Simulation summary

InGeBi (Cm)
functional: SevenNet-0 (machine-learned potential)
remark: doubtful: it relaxed to a cell whose proportions differ from the given one's by over 8%
energy of formation: 0.14 eV/atom

Hg2TeSe (Cmmm)
functional: r²SCAN+rVV10
energy of formation: -0.14 eV/atom

Hf4Zr2GaBi2 (Amm2)
functional: PBEsol
energy of formation: -0.41 eV/atom

NpTiCl6 (C2/m)
functional: r²SCAN+U+rVV10
energy of formation: -2.08 eV/atom

Pb5Al3F19 phase V
functional: r2SCAN
energy of formation: -3.16 eV/atom

TmAgPb (P-62m)
functional: r2SCAN
energy of formation: -0.44 eV/atom

LaAlSi (I41md)
functional: vdW-DF2
remark: doubtful: it includes the strain energy of another functional's geometry
energy of formation: -0.54 eV/atom

CsLaTl2I6 (R3)
functional: MS1
energy of formation: -1.33 eV/atom

Sr2Hf7O16 (R-3)
functional: r2SCAN
energy of formation: -3.74 eV/atom

chalcopyrite CdSnP2 (I-42d)
functional: HSEsol
energy of formation: -0.15 eV/atom
measured: formation enthalpy = -89.8 kJ/mol

CdZn4S2Se3 (Imm2)
functional: PBEsol
energy of formation: -0.69 eV/atom

Hf4Co2Cu (R-3m)
functional: PBEsol
energy of formation: -0.19 eV/atom

A15 V3Ir
functional: RPBE
energy of formation: -0.50 eV/atom

C8H16Ba2O14 (P-1)
functional: r²SCAN+rVV10
energy of formation: -1.18 eV/atom

Al7P4Sb3 (R3m)
functional: r2SCAN
energy of formation: -0.44 eV/atom

Sc2ZrIr2 (P-3m1)
functional: r2SCAN
energy of formation: -0.91 eV/atom

Y3MnCo8 (R-3m)
functional: r2SCAN
energy of formation: -0.10 eV/atom

Na4Y2ScInTe8 (C2/m)
functional: PBEsol
energy of formation: -1.06 eV/atom

MgPd8 (I4/mmm)
functional: r2SCAN
energy of formation: -0.24 eV/atom

Ge2As2S6ClF (P-1)
functional: HSE06+D3
energy of formation: -0.55 eV/atom

CsSeH (R3m)
functional: HSE06+D3
energy of formation: -0.84 eV/atom
measured: CsSeH (Pm-3m): formation enthalpy = -36.7 kcal/mol (298 K)

Ag24NbSb7S32 (Cm)
functional: r²SCANh
energy of formation: -0.26 eV/atom

BiInTe (P-3m1)
functional: r²SCANh
energy of formation: -0.33 eV/atom

Sn3GeSi (R3m)
functional: r²SCAN+SOC
remark: doubtful: it includes the strain energy of another functional's geometry
energy of formation: 0.09 eV/atom

tetragonal GeO2
functional: r²SCAN+rVV10
energy of formation: -1.90 eV/atom
measured: formation enthalpy = -580.1 kJ/mol (298.15 K)

NbSeS (P-3m1), P-3m1 order with 12% unlike pairs
functional: LDA
remark: doubtful: it includes the strain energy of another functional's geometry
energy of formation: -1.03 eV/atom

Li6InN3 (P63/m)
functional: r2SCAN
energy of formation: -0.23 eV/atom

AgGaSnSiP4 (I-4)
functional: r2SCAN
energy of formation: -0.19 eV/atom

FeAuZn6 (P4/mmm)
functional: r2SCAN
energy of formation: -0.06 eV/atom

NaBaAlWO6 (P42/mmc)
functional: r2SCAN
energy of formation: -2.76 eV/atom

In4B2As3Sb3 (P3m1)
functional: r2SCAN
energy of formation: 0.23 eV/atom

Cs2HfF6 (P-3m1)
functional: BLYP
energy of formation: -3.55 eV/atom